{"formula": "YbCuBi (P63mc, 6 atoms per cell, single crystal, 295 K, single-crystal X-ray diffraction)", "source": "measured", "cell volume": "142.9 Å³, or 23.82 Å³ per atom"}
{"formula": "ScSnPd2 (Fm-3m, 16 atoms per cell, powder X-ray diffraction)", "source": "measured", "cell volume": "275.8 Å³, or 17.24 Å³ per atom"}
{"formula": "Mn2O3 (Ia-3, 80 atoms per cell, diffraction)", "source": "measured", "cell volume": "835.2 Å³, or 10.44 Å³ per atom"}
{"formula": "AlSb (F-43m, 8 atoms per cell, diffraction)", "source": "measured", "cell volume": "230.9 Å³, or 28.86 Å³ per atom"}